Computed values

With DFT (LDA), we obtain for RbAlS2 (Ama2, No. 40) an electron effective mass of 0.34 m₀.

Calculations on the Ca_Si + Si_Ca antisite pair in K2NiF4-type Ca2SiO4 (charge: 0) with DFT-r2SCAN yield a total energy change on exchanging the positions of two nearby atoms of 6.22 eV.

Calculations on argyrodite-type Ag7AsS6 with PBE+D3 yield a heat of formation of -0.07 eV/atom. In experiments on it, the formation enthalpy is -201.9 kJ/mol, or -0.1495 eV/atom (powder, 298 K, EMF with solid electrolyte).

Calculations on α-SrSiO3 (C2/c) with DFT-r2SCAN yield a m_h* (2° from c*) of 4.0 m₀, an effective mass of holes at 2° to the a-axis of 20 m₀ and a m_h* along b of 22 m₀.

With r²SCAN+U+rVV10, we obtain for Ni(N2H5)2(SO4)2(100) (P-1, No. 2) (outermost layer O (out of SO2), subsurface H, SO (out of SO2) and O) a theoretical forbidden gap width at the crystal surface of 2.90 eV.

With DFT-r2SCAN, we obtain for BiB2O4F(2-1-11) (P32, No. 145) (outermost layer O, subsurface BO, from the bulk band edges) a surface ionization energy of 7.20 eV.

Calculations on CaPt6Ga4 (P-6m2, No. 187) with DFT-r2SCAN yield a shear elastic modulus of 51.6 GPa, an E-modulus of 141 GPa, a Poisson ratio of 0.36, a crystallographic density D_x of 13.7 g/cc, a bulk modulus under hydrostatic loading of 171 GPa and a universal anisotropy factor A_U of 0.06.

With r²SCAN+rVV10, we obtain for Nb3Ir4In2Sb3 (P-43m, No. 215) an atomic volume of 20.0 Å³ per atom.

Calculations on Rh2NiAl4 (R-3m, No. 166) with DFT-HSE06 yield an electronic density of states near the Fermi level (within about 0.2 eV) of 0.205 states/eV per atom, a Voigt–Reuss–Hill shear modulus of 86.08 GPa, a VRH Young's modulus of 220.4 GPa, an elastic modulus C11 of 296.2 GPa, an elastic modulus C12 of 111.9 GPa and an elastic modulus C13 of 106.2 GPa.

Calculations on a neutral vacant gallium site (Va_Ga) (site 4 of 6) in Ga3AlN3P (P3m1, No. 156) (48-atom supercell, elemental reference states) with PET-OMat-S (machine-learned potential) yield an energy of formation of 5.51 eV.

Calculations on Cs2NiAuO4 (Fdd2) with r²SCAN+U+rVV10 yield a MFA critical temperature T_c of 10 K, a paramagnetic Curie temperature θ_p of -11 K, a spin-wave bandwidth of 5.4 meV and a spin-wave velocity v_sw (maximum) of 4.4 km s⁻¹.

Calculations on Ba4Ta2WO12 (R3m, No. 160) with DFT-r2SCAN (remark: signs depend on the cell's orientation) yield a r51^ion of -3.80 pm/V, a r22^ion of -2.19 pm/V, a r13^ion of -0.68 pm/V and a r33^ion of -0.19 pm/V.